{"compound": "tetragonal GaZn2SbN4", "space_group": "#82", "method": "r2SCAN+D4", "density [g/cc]": 6.38, "E_compound − E_competing phases [meV/atom]": 5}
{"compound": "cubic Mn2ZnAl intermetallic", "space_group": "#225", "method": "DFT (r2SCAN)", "maximum local moment m_max [μB]": 3.53, "Js [T]": 1.43, "magnitude of the spin polarization at the Fermi level [%]": 39, "energy gain of the FM state over the most stable alternative spin configuration [meV per magnetic atom]": 11.9}
{"compound": "ThCo3Cu2", "space_group": "P6/mmm", "system": "double counting: fixed, kelvin: 600", "method": "PBEsol+DMFT at 600 K with a fixed double counting, paramagnetic", "energy gap from paramagnetic DMFT [eV]": 0.0, "DMFT mass enhancement": 2.2, "γ per formula unit (DMFT) [mJ/(mol K²)]": 65.2, "maximum persistent local moment μ_loc (one Cartesian component, paramagnetic DMFT) [μB]": 0.6, "maximum root-mean-square z component of the instantaneous local moment in DMFT [μB]": 1.55}
{"compound": "β-gallium selenide", "space_group": "#194", "system": "2D sheet, 3 layers", "method": "PBE+D3(BJ)", "cleavage energy Ecl [J/m2]": 0.30}
{"compound": "tetragonal beryllium phosphide", "space_group": "#137", "method": "HSEsol", "net magnetic moment μ [μB per atom]": 0.00}
{"compound": "wurtzite lanthanum nitride (21-30)", "space_group": "#186", "method": "r2SCAN+rVV10", "surface energy γ [J/m2]": 0.99}
{"compound": "monoclinic Pd3Bi2S2 (palladium bismuth sulfide)", "space_group": "#12", "method": "r2SCAN+rVV10", "net magnetic moment μ [μB per atom]": 0.00}
{"compound": "monoclinic BeK2SiS4", "space_group": "#5", "method": "DFT (r2SCAN)", "shear modulus μ [GPa]": 11, "Young's modulus (Y) [GPa]": 28}
{"compound": "trigonal cadmium metaarsenate", "space_group": "#162", "method": "DFT (PBEsol)", "remark": "without LO-TO splitting", "highest Γ-point phonon frequency [cm^-1]": 720}
{"compound": "orthorhombic ordered Sn0.75Ge0.25O2", "space_group": "#71", "method": "DFT (PBEsol)", "density [g/cc]": 6.691, "⟨dNN⟩ [Å]": 1.969, "unit cell dimension a [Å]": 6.270, "lattice constant b [Å]": 6.631, "c [Å]": 6.646, "mean interatomic distance between tin and its 6 nearest neighbouring atoms [Å]": 2.062}
{"compound": "gamma-copper(I) bromide", "space_group": "#216", "system": "at 2 GPa", "method": "DFT (PBE)", "computed smallest valence-to-conduction band gap at the same k-point [eV]": 0.482, "expt.": "CuBr (γ, F-43m) at ambient pressure: band gap 2.91 eV (298 K, direct)"}
{"compound": "trigonal palladium thiophosphate", "space_group": "#164", "method": "r2SCAN+rVV10", "density [g/cc]": 3.57, "E_compound − E_competing phases [meV/atom]": -43, "E_coh per atom [eV per atom]": 3.84}
{"compound": "trigonal MgBe2N2 (magnesium beryllium nitride)", "space_group": "#164", "method": "DFT (r2SCAN)", "net magnetic moment μ [μB per atom]": 0.00}
{"compound": "tetragonal LiCuTi2O3 (lithium copper titanium oxide)", "space_group": "#123", "method": "DFT (r2SCAN)", "net magnetic moment μ [μB per atom]": 0.00}
{"compound": "tetragonal CsMoBr3 (cesium molybdenum bromide)", "space_group": "#140", "method": "r2SCAN+U+rVV10", "remark": "the magnetic order is undecided", "net magnetic moment μ [μB per atom]": 0.80}
{"compound": "NaCl-type strontium sulfide", "method": "DFT (PBEsol)", "aggregate compressional wave velocity VP [km/s]": 5.168, "vt (polycrystal) [km/s]": 3.049, "Debye temperature from elastic constants [K]": 336.6}
{"compound": "MgHf2CN2", "space_group": "P-3m1", "method": "hybrid DFT (HSE06)", "computed Eg (direct) [eV]": 1.28, "density [g/cc]": 9.97, "E_compound − E_competing phases [meV/atom]": 47}
{"compound": "tetragonal magnesium fluoride", "space_group": "#141", "method": "DFT (r2SCAN)", "E_f [eV per atom]": -3.79, "expt.": "MgF2 (sellaite, P42/mnm): formation enthalpy -1124.2 kJ/mol (298.15 K)"}
{"compound": "CsSnO(BO3)", "space_group": "P-62m", "method": "DFT (r2SCAN)", "E_f [eV per atom]": -2.06}
{"compound": "orthorhombic NaLi2Zn3P3 (sodium lithium zinc phosphide)", "space_group": "#44", "method": "r2SCAN+rVV10", "static dielectric constant κ": 15.3}
{"compound": "ErAgTe2", "space_group": "P3m1", "method": "hybrid DFT (HSE06)", "remark": "4f levels left out", "computed electronic band gap [eV]": 1.77}
{"compound": "cubic beryllium fluoride", "space_group": "#225", "method": "DFT (PBEsol)", "cell volume per atom [Å³/atom]": 7.7, "expt.": "BeF2 (P6222): volume 12.43 Å³/atom (diffraction)"}
{"compound": "monoclinic Bi4Re2O13 (bismuth rhenium oxide)", "space_group": "#4", "method": "r2SCAN+rVV10", "minimum optical phonon frequency at q = 0 [cm^-1]": 33, "maximum zone-center phonon frequency with LO-TO splitting [cm^-1]": 996, "lowest principal value of static εr": 12.03}
{"compound": "monoclinic GeSi2N4", "space_group": "#9", "system": "Bi_Ge, 1 in 4", "method": "r2SCAN+rVV10", "total magnetization of the cell [μB]": 1, "largest on-site spin moment [μB]": 0.194}